GGA-PBEsol run on matlockite-type BaFI (space group P4/nmm) finished: atomic volume = 27.7 Å³/atom; vs experiment: volume 28.74 Å³/atom (diffraction)
HSE run on IrAuS4 (space group P2/m), +1.5% biaxial strain in the (001) plane finished: atomic volume = 19.3 Å³/atom
r²SCAN run on tetragonal Ir₄NiFe₃ (space group I4/mmm, #139) finished: atomic volume = 13.1 Å³/atom
r²SCAN run on cubic CuTeSe (space group P2₁3, #198) finished: atomic volume = 21.8 Å³/atom
r²SCAN run on cubic Cu₂TiMg (space group Fm-3m, #225) finished: atomic volume = 14.4 Å³/atom
PET-OMAD-S (machine-learned potential) run on orthorhombic SnCdRb₂ (space group Cmcm, #63) finished: atomic volume = 40.2 Å³/atom
GGA-PBEsol run on ZnLaRu2Ge2 (space group P4mm) finished: atomic volume = 18.8 Å³/atom
r²SCAN run on WC-type niobium(III) nitride (space group P-6m2, #187) finished: atomic volume = 10.9 Å³/atom; vs experiment: volume 10.44 Å³/atom (diffraction)